Q: What does DD-RSH-CAM give for a vacancy on the selenium sublattice in GaSe [C2/m] (4i site at (0.34, 0, 0.94)) (remark: further charges may be stable)?
A: The (2+/0) level relative to the valence band maximum is 0.45 eV, the (2+/0) level's depth below the conduction band minimum is 2.07 eV, the (0/−) level relative to the valence band maximum is 1.93 eV, the (0/−) level's depth below the conduction band minimum is 0.59 eV, the (−/2−) level relative to the valence band maximum is 2.17 eV and the (−/2−) level's depth below the conduction band minimum is 0.34 eV.

Task: estimate the r2SCAN+rVV10 result for the 121Sb Mössbauer parameters of CsAg2SbCl6 [R3].
Answer: antimony isomer shift referenced to InSb -9.77 mm/s, e²qQ for Sb 2.54 mm/s, Vzz at the Sb nucleus -5.80 ×10²¹ V/m² and ηQ(Sb) 0.00

Task: estimate the r²SCAN result for WNiP [P-62m] (remark: metallic, and in good metals electrons carry most of the heat).
Answer: electron thermal conductivity ke at 300 K (WF law) 7.1 W m⁻¹ K⁻¹, ratio of bulk modulus to shear modulus 2.95, compressional wave velocity 5.63 km s⁻¹, vt 2.72 km s⁻¹, Debye-averaged speed of sound 3.06 km s⁻¹, Debye temp. 396 K and minimal lattice thermal conductivity (k_min) 1.2 W m⁻¹ K⁻¹

Q: What does r2SCAN+rVV10 give for Cmcm TiSi2(001) on P63/mmc MoSe2(0001) (remark: this method failed a lab check: work of separation)?
A: The work of interfacial separation is 0.55 J m-2.

Q: What does LDA give for CaF2-type NiSi2 ((111)-plane biaxial strain: +3.6%)?
A: The softest optical mode frequency at q = 0 (negative if unstable) is 262.6 cm⁻¹.

Task: estimate the HSE06+SOC result for hole carriers in SrH4P2O6 [P-1] (remark: The holes are so heavy that they may hop rather than move in bands, which the calculation assumes).
Answer: maximum PF/τ at 300 K 11 ×10¹⁰ W/(m K² s), maximum PF/τ at 600 K 14 ×10¹⁰ W/(m K² s) and maximum PF/τ at 900 K 14 ×10¹⁰ W/(m K² s)

Q: What does r²SCAN give for Rb2LaBiS4 [P2/m] (P = 1 GPa)?
A: The unit cell dimension a is 7.283 angstrom, the lattice parameter b is 4.212 angstrom, the unit cell dimension c is 7.984 angstrom, the density is 4.605 g/cc and the average nearest-neighbour interatomic distance is 2.976 angstrom.

Q: What does r²SCAN give for Zr5Ge3P [P63/mcm]?
A: The Zr 4d PDOS per atom integrated over occupied states is 3.1, the band center ε_4d − EF of occupied Zr states is -2.15 eV, the Ge 4s PDOS per atom integrated over occupied states is 1.4, the band center ε_4s − EF of occupied Ge states is -8.81 eV, the Ge 4p PDOS per atom integrated over occupied states is 3.0 and the band center ε_4p − EF of occupied Ge states is -2.68 eV.

Q: What does vdW-DF3-opt2 give for Fe2BP3O12 [P63/m]?
A: The formation energy per atom is -2.1 eV atom⁻¹.

Task: estimate the HSE06+SOC result for electrons in Ba3TiS5 [I4/mcm].
Answer: maximum PF/τ at 300 K 9.5 ×10¹⁰ W/(m K² s), maximum PF/τ at 600 K 17 ×10¹⁰ W/(m K² s) and maximum PF/τ at 900 K 19 ×10¹⁰ W/(m K² s)

Q: What does GGA-PBEsol give for BaAgCu2 [R-3m]?
A: The formation energy per atom is 0.0 eV atom⁻¹.

Q: What does r2SCAN+rVV10 shifted to the HSE06 gap give for Na2GaAlTe4 [I-4]?
A: The calculated absorption onset energy minus bandgap is 0.30 eV, the photon energy hν at the 10 per micron onset of direct absorption is 3.15 eV, the coefficient of direct absorption for 589 nm light is 0.00 per μm and the ideal solar conversion efficiency of a 0.5 micron thick PV cell without phonon-assisted absorption is 6.6 %.

Q: What does r²SCAN give for cubic Laves phase CaIr2?
A: The Re εr at 633 nm wavelength is -17 and the imaginary part of the relative permittivity at 633 nm is 38.

Q: What does r2SCAN+rVV10 give for C15H17NO2S [P-1]?
A: The C 2p PDOS per atom integrated over occupied states is 2.9, the occupied C 2p band centre relative to the VBM is -4.48 eV, the H 1s PDOS per atom integrated over occupied states is 0.7, the occupied H 1s band centre relative to the VBM is -5.29 eV, the O 2p PDOS per atom integrated over occupied states is 4.8 and the occupied O 2p band centre relative to the VBM is -3.75 eV.

Q: What does DD-r2SCANH with spin-orbit coupling give for Cu2CdGeSeS3 [Cm]?
A: The calculated band-gap energy is 1.3 eV.

Task: estimate the r²SCAN result for SrRhGa4 [Cmcm].
Answer: bulk resistivity times mean free path along the axis where the product is largest 21.8 ×10⁻¹⁶ Ω m²

Task: estimate the r2SCAN with HSE06's shift result for non-crystalline Se-S-As (31 at.% S and 13 at.% As, balance Se) (remark: a learned potential made the glass; this method failed a lab check: Tauc gap, between like materials).
Answer: calculated E_Tauc 1.763 eV

Task: estimate the r²SCAN result for Zn2Ga5Al2 [Ima2].
Answer: lightness (L*) 93, CIELAB a* (+ red, − green) 0.00, CIE b* -1 and CIELAB chroma 1

Q: What does r²SCAN give for LiGaCr4Se8 [F-43m]?
A: The shear modulus is 31.5 GPa, the E is 81.4 GPa, the Poisson's coefficient ν is 0.29, the density is 5.15 g/cc, the modulus of hydrostatic compression is 65.5 GPa and the universal anisotropy index A^U is 0.31.

Q: What does r2SCAN+rVV10 give for defect chalcopyrite HgGa2Se4 [I-4]?
A: The Hg c-axis RMS displacement at 298 K is 0.149 angstrom, the root-mean-square displacement of mercury perpendicular to the c axis at 298 K is 0.137 angstrom, the Ga c-axis RMS displacement at 298 K is 0.104 angstrom, the root-mean-square displacement of gallium perpendicular to the c axis at 298 K is 0.111 angstrom, the Se c-axis RMS displacement at 298 K is 0.108 angstrom and the root-mean-square displacement of selenium perpendicular to the c axis at 298 K is 0.108 angstrom.

Task: estimate the r²SCAN result for a Cu2ZrF8(011) slab [I222] (terminated by F over CuF).
Answer: calculated energy gap at the surface 1.06 eV

Task: estimate the r²SCAN result for Ca3Ag4Al2 [C2/m].
Answer: Vzz at the Al nucleus 2.20 ×10²¹ V/m², ηQ(Al) 0.59, absolute value of the nuclear quadrupole coupling constant of aluminum 7.80 MHz and Al NQR frequency ν_NQR (highest line) 2.21 MHz

Q: What does r2SCAN+rVV10 give for SnGeS2 [P21/m]?
A: The V/N is 23 Å³/atom.

Q: What does r²SCAN give for Sc3NiAl2C [Fd-3m]?
A: The shear modulus is 87.5 GPa, the E is 212 GPa, the Poisson's coefficient ν is 0.21, the density is 3.91 g/cc, the modulus of hydrostatic compression is 122 GPa and the universal anisotropy index A^U is 0.02.

Q: What does r²SCAN give for GdPd3As2 [C2/m]?
A: The Gd 5d PDOS per atom integrated over occupied states is 2.0, the band center ε_5d − EF of occupied Gd states is -3.04 eV, the Gd 4f PDOS per atom integrated over occupied states is 7.1, the band center ε_4f − EF of occupied Gd states is -5.90 eV, the Pd 4d PDOS per atom integrated over occupied states is 9.2 and the band center ε_4d − EF of occupied Pd states is -3.48 eV.

Q: What does r²SCAN give for Pd8Sb2As [C2/m]?
A: The V/N is 16 Å³/atom.

Q: What does r²SCAN give for Ca2InN2 [C2/m] (remark: metallic, and in good metals electrons carry most of the heat)?
A: The ratio of bulk modulus to shear modulus is 1.56, the compressional wave velocity is 5.65 km s⁻¹, the vt is 3.32 km s⁻¹, the Debye-averaged speed of sound is 3.68 km s⁻¹, the Debye temp. is 423 K and the minimal lattice thermal conductivity (k_min) is 1.0 W m⁻¹ K⁻¹.

Task: estimate the r²SCAN result for Zr6Zn23B [Fm-3m].
Answer: lightness (L*) 79, CIELAB a* (+ red, − green) 1, CIE b* 5 and CIELAB chroma 5

Task: estimate the PBE+U result for spinel MnFe2O4 [Fd-3m].
Answer: formation energy per atom -1.8 eV atom⁻¹
Measurements on MnFe2O4 (Fd-3m) find a formation enthalpy of -1230 kJ/mol (298 K, thermochemical tables).

Task: estimate the r²SCAN result for Ca5SnS6 [C2/m].
Answer: formation energy per atom -2.1 eV atom⁻¹

Task: estimate the r²SCAN result for Yb2RhIrO6 [C2/m].
Answer: Vzz at the Rh nucleus -9.87 ×10²¹ V/m² and ηQ(Rh) 0.45

Q: What does r²SCAN give for GaAlAsP [R3m]?
A: The shear modulus is 50.0 GPa, the E is 124 GPa, the Poisson's coefficient ν is 0.24, the density is 3.90 g/cc, the modulus of hydrostatic compression is 80.6 GPa and the universal anisotropy index A^U is 0.45.